| Element | First ionization energy (kJ/mol) |
|---|---|
| germanium (Ge) | 762 |
| antimony (Sb) | 831 |
| scandium (Sc) | 633 |
| tungsten (W) | 759 |
| tantalum (Ta) | 728 |
| chlorine (Cl) | 1251 |